DFT results

[BEEF-vdW] half-Heusler titanium nickel stannide (space group F-43m, #216): bulk modulus = 119 GPa [experiment: bulk modulus 124.9 GPa]
[r2SCAN+rVV10] HgCu₂GeTe₃S (space group Cm, #8): bulk modulus = 59 GPa
[r2SCAN meta-GGA] Ga₄Li₃AsTe₆ (space group R3, #146): bulk modulus = 36 GPa
[r2SCAN meta-GGA] Al₁₂Ti (space group Im-3, #204): bulk modulus = 84 GPa
[MACE-MPA-0 (machine-learned potential)] ZnLaPN (space group R3m, #160) (remark: doubtful: it relaxed to a cell whose proportions differ from the given one's by over 8%): bulk modulus = 51 GPa
[r2SCAN meta-GGA] YAu2Al2 (space group P4/nmm): bulk modulus = 113 GPa
[PET-OMat-S (machine-learned potential)] NbCoGa2 (space group P4/mmm): bulk modulus = 152 GPa
[r2SCAN+rVV10] GaZnAgSe₃ (space group C222₁, #20): bulk modulus = 64 GPa
[PET-MAD-S 1.6 (machine-learned potential)] AlWNbTa (space group P4mm, #99), 1:1 superlattice: bulk modulus = 167 GPa
[r2SCAN meta-GGA] Pd2HfIn (space group Fm-3m): bulk modulus = 160 GPa
[r2SCAN meta-GGA] stannic sulfide (SnS₂) (space group Fdd2, #43): bulk modulus = 11 GPa [experiment: SnS2 (berndtite, P-3m1): bulk modulus 29 GPa (single crystal, linear P-V fit to 5 GPa, static compression)]
[vdW-DF2] B1 sodium bromide: bulk modulus = 21 GPa [experiment: bulk modulus 20.4 GPa (295 K, average of room-temperature measurements in Landolt-Börnstein)]